Calculated properties

Crystal; Symmetry; Case; Method; Remark; Result; measured
HgCu₂YP₂; P3̄m1; -; r2SCAN; -; "D_calc 7.19 g/cm³; cohesive energy E_c 3.72 eV atom⁻¹; density of states at the Fermi level 0.613 per eV per atom"; -
EuTe2; I4/mmm; -; r2SCAN+rVV10; the magnetic order is undecided; net magnetization 2.15 Bohr magnetons per atom; -
zircon-type VLuO₄; I4₁/amd; -; PBEsol; -; bulk modulus B 147 GPa; bulk modulus 147 GPa (powder, high-pressure X-ray diffraction in methanol-ethanol)
ScRb₃P₂; Ibam; -; r2SCAN; -; "D_calc 2.88 g/cm³; energy relative to competing phases -42 meV/atom; cohesive energy E_c 2.97 eV atom⁻¹"; -
AlAg; P6₃/mmc; -; PBE; -; "electronic DOS in a window of about ±0.2 eV centered on the Fermi energy 0.289 states/eV per atom; average band velocity magnitude at E_F 9.589 10⁵ m/s"; -
VReTcP; I-4; -; r2SCAN; -; "shear modulus 109 GPa; elastic modulus 291 GPa"; -
MoNbTa; P3m1; -; PET-OMat-S (machine-learned potential); -; mean atomic volume 17.4 Å^3/atom; -
H₄OGe₂Br₂; P3m1; -; r2SCAN+rVV10; -; "D_calc 3.36 g/cm³; cohesive energy E_c 3.07 eV atom⁻¹"; -
L10 AlTi; -; [110] axis strained uniaxially by -1%; PBEsol; -; "electronic DOS in a window of about ±0.2 eV centered on the Fermi energy 0.895 states/eV per atom; average band velocity magnitude at E_F 3.755 10⁵ m/s; intraband plasma frequency ω_p (isotropic average) 4.964 eV; directionally averaged resistivity–mean free path product 8.521 10⁻¹⁶ Ω m²; strain-induced change in total energy 0.557 meV/atom; stress along the uniaxial loading direction (positive for tension) -1.058 GPa"; -
Mg₃SeTe₂; Imm2; [100] axis strained uniaxially by -1.5%; PBEsol; -; total (electronic + ionic) dielectric constant 7.8; -
LiB₄O₂N₃; Fmm2; -; HSE06; -; computed band gap 2.39 eV; -
GaAs doped to 10^16 cm⁻³ with cadmium and grown at 850 °C with the anion chemical potential a fraction 0.45 of the way from the anion-poor to the anion-rich limit; -; -; r2SCAN; -; "log10 hole carrier concentration (cm-3) 16.01; log10 dopant solubility [cm^-3] 19.72; supersaturation Δμ -1.20 eV"; -
GaAl₂F₉; P3̄m1; -; PBEsol; -; total (electronic + ionic) dielectric constant 5.3; -
BeCrN2; R3m; -; r2SCAN; -; net magnetization 0.00 Bohr magnetons per atom; -
Th; Fm3̄m; -; PBE; -; "D_calc 12.02 g/cm³; cohesive energy E_c 6.29 eV atom⁻¹; density of states at the Fermi level 1.33 per eV per atom"; density 11.72 g/cm³ (given as specific gravity), cohesive energy 5.926 eV per atom
Ca₂TeI₂; R3̄m; -; rev-vdW-DF2; -; mean atomic volume 36.6 Å^3/atom; -